Computed values

## spinel CoCr₂O₄
harmonic phonons (r2SCAN+U, with PBEsol+U's Born charges) results
ratio of the lowest phonon gap's upper edge to its lower (1 if there is no gap) by r2SCAN+U: 1.02
zero-point energy by r2SCAN+U: 75.6 meV per atom
vibrational entropy at 298 K by r2SCAN+U: 103.6 J/(mol K)
harmonic heat capacity at 298 K by r2SCAN+U: 126.0 J/(mol K)
observed: standard entropy 126.4 J/(mol K) (298.15 K), heat capacity 130.1 J/(mol K) (powder, 298.15 K, DSC)

## HoFeO3 (space group Pnma), element: O
harmonic phonons (r2SCAN, with PBEsol+U's Born charges) results
ratio of the lowest phonon gap's upper edge to its lower (1 if there is no gap) by r2SCAN: 1.02
zero-point energy by r2SCAN: 60.4 meV per atom
vibrational entropy at 298 K by r2SCAN: 103.5 J/(mol K)
harmonic heat capacity at 298 K by r2SCAN: 99.5 J/(mol K)
mean frequency of O's phonons by r2SCAN: 415 cm⁻¹
mean force constant of O by r2SCAN: 178 N/m

## PbFCl-type BaFI
PBEsol results
lowest optical phonon at the zone centre (negative if imaginary): 65.50 cm⁻¹
mean linear thermal expansion coefficient at 300 K: 25.10 10⁻⁶/K
mean Grüneisen parameter at 300 K: 1.710
heat capacity at constant pressure at 300 K: 74.88 J/(mol K)
entropy at 298.15 K: 127.44 J/(mol K)

## triclinic Li₄CaZnFe₄O₁₀ (space group #1)
PET-OMat, harmonic, on a structure that the potential relaxed and DFT didn't results
ratio of the lowest phonon gap's upper edge to its lower (1 if there is no gap) by a learned potential: 1
zero-point energy by a learned potential: 65.0 meV per atom
vibrational entropy at 298 K by a learned potential: 374 J/(mol K)

## tetragonal SrRh₂P₂ (space group #139)
PET-OMAD-S (machine-learned potential) results
lowest optical phonon at the zone centre (negative if imaginary): 93.49 cm⁻¹
mean linear thermal expansion coefficient at 300 K: 10.54 10⁻⁶/K
mean Grüneisen parameter at 300 K: 1.101
heat capacity at constant pressure at 300 K: 115.50 J/(mol K)
entropy at 298.15 K: 160.75 J/(mol K)

## LiF (space group Fm-3m)
PBE results
mean linear thermal expansion coefficient at 300 K: 34.49 10⁻⁶/K
mean Grüneisen parameter at 300 K: 1.762
heat capacity at constant pressure at 300 K: 43.32 J/(mol K)
entropy at 298.15 K: 37.22 J/(mol K)
observed: linear thermal expansion coefficient 33.2 10⁻⁶/K (300 K), Grüneisen parameter 1.6 (rock salt, single crystal, 300 K, from expansion, bulk modulus and heat capacity), heat capacity 41.8 J/(mol K) (300 K), standard entropy 35.65 J/(mol K) (298.15 K)

## half-Heusler TiNiSb
PBEsol results
lowest optical phonon at the zone centre (negative if imaginary): 214.0 cm⁻¹
mean linear thermal expansion coefficient at 300 K: 9.703 10⁻⁶/K
mean Grüneisen parameter at 300 K: 1.715
heat capacity at constant pressure at 300 K: 73.47 J/(mol K)
entropy at 298.15 K: 97.44 J/(mol K)

## RbI2Br (space group P213)
PET-MAD, harmonic (on a structure that the potential relaxed and DFT didn't) results
ratio of the lowest phonon gap's upper edge to its lower (1 if there is no gap) by a learned potential: 1.51
zero-point energy by a learned potential: 12.6 meV per atom
vibrational entropy at 298 K by a learned potential: 231.6 J/(mol K)
harmonic heat capacity at 298 K by a learned potential: 98.4 J/(mol K)

## Sc3RuC4 (space group Immm)
a learned potential, harmonic, at constant volume, on a structure that the potential relaxed and DFT didn't results
harmonic heat capacity at 298 K by a learned potential: 143.2 J/(mol K)

## tetragonal RbTaMoO₆ (space group #76)
r2SCAN, quasi-harmonic to first order, at constant pressure, with the electrons' part, if any results
heat capacity at constant pressure at 300 K by r2SCAN: 172.8 J/(mol K)

## C14 ZrAl₂ (space group #194)
PET-MAD corrected by r2SCAN, by thermodynamic integration results
melting point: 2076 K
heat of fusion by a potential corrected by DFT: 107.4 kJ/mol
change of volume on melting by a potential corrected by DFT: 9.8 %
observed: melting point 1645 °C

## alpha-GeTe
PET-OMAD-S (machine-learned potential) results
entropy at 298.15 K: 88.00 J/(mol K)
observed: standard entropy 21.5 cal/(mol K) (298 K)